First-principles data

* AlZn3Mg2 [#166], +1.6% biaxial strain in the (0001) plane: PET-OMAD-S (machine-learned potential) lowest optical phonon frequency at Γ (imaginary shown as negative) 62.56 1/cm
* Al4Mg2Sr3 [#12]: DFT (PBEsol) density of states within about 0.2 eV of the Fermi energy 0.588 states/eV per atom
* Sn5Pt6 [#15]: DFT (PBEsol) E_form -0.50 eV atom⁻¹
* InTe2Se [#11], electron carriers: r²SCAN + SOC (remark: The undoped crystal's own electrons and holes change the coefficient by 10 μV/K or more up to 10²¹ per cm³ at 300 K, up to 10²¹ at 600 K and up to 10²¹ at 900 K, and the second set's often at heavier doping and lower temperature too. Those values, of which some even have their sign reversed, hang on the overlap, and on giving electrons and holes the same relaxation time. r2SCAN can close a real gap) S (900 K, doping 1e+20 cm⁻³) 0 μV K⁻¹, S (900 K, doping 1e+21 cm⁻³) 3 μV K⁻¹
* ruthenium tetroxide [#121]: HSE06+D3 bulk modulus K 9 GPa
* NiSn(SO4)2 [C2/m]: r²SCAN+U E_hull 47 meV per atom, density 4.00 g/cm³, formation energy E_f calculated with spin–orbit coupling (SOC) -1.514 eV atom⁻¹
* Ta2FeSr3O9 [#12]: r²SCAN+U E_hull 5 meV per atom, density 6.98 g/cm³, formation energy E_f calculated with spin–orbit coupling (SOC) -3.161 eV atom⁻¹
* CuRhZr4 [#65]: DFT (PBEsol) density of states within about 0.4 eV of the Fermi energy 0.660 states/eV per atom
* zirconium silicate [#141], on the r2SCAN structure: AFQMC (remark: in a supercell of 12 atoms, carried to the infinite crystal by the RPA) mean atomic volume 10.8 A^3/atom [lab value: volume = 10.95 Å³/atom (diffraction)]
* YNiAl6 [P4/mmm]: DFT (r2SCAN) occupation n_4d per Y atom 2.1, mean energy of the filled yttrium 4d states measured from the Fermi level -2.44 eV, occupation n_3d per Ni atom 8.9, mean energy of the filled nickel 3d states measured from the Fermi level -2.64 eV, occupation n_3p per Al atom 2.2, mean energy of the filled aluminum 3p states measured from the Fermi level -3.61 eV
* cobalt metavanadate [#12]: DFT (r2SCAN) lowest optical phonon frequency at Γ (imaginary shown as negative) 64.89 1/cm
* SrRuO3 [C2/m], at 600 K: DFT (r2SCAN) median mean free path of heat carriers 14 nm, median speed of heat-carrying phonons 3.3 km s⁻¹, κ-weighted median phonon relaxation time 4.1 ps
* Na6IF12 [R-3]: DFT (r2SCAN) magnitude of C_Q(I) 2.38 MHz, highest ν_NQR(I) 0.713 MHz
* Al2O3 [Pna21], Al vacancy, site 4a at 0.18 0.35 0.2, in the growth that favours it most: r²SCAN with HSE06 band edges ΔE_f(q = +2) with the Fermi energy at the VBM 2.98 eV, ΔE_f(q = +1) with the Fermi energy at the VBM 4.07 eV, ΔE_f(q = 0) with the Fermi energy at the VBM 6.18 eV, ΔE_f(q = -1) with the Fermi energy at the VBM 7.47 eV, ΔE_f(q = -2) with the Fermi energy at the VBM 8.16 eV, ΔE_f(q = -3) with the Fermi energy at the VBM 10.90 eV
* Ca3As2 [P-3m1], (0001) surface, ending in Ca over As: r²SCAN+rVV10 vertical relaxation of surface calcium (negative towards the centre of the slab) -0.05 Å
* Mg(ClO4)2·2H2O [C2/m]: r²SCAN+rVV10 energy separation between the two highest valence bands 0.00 eV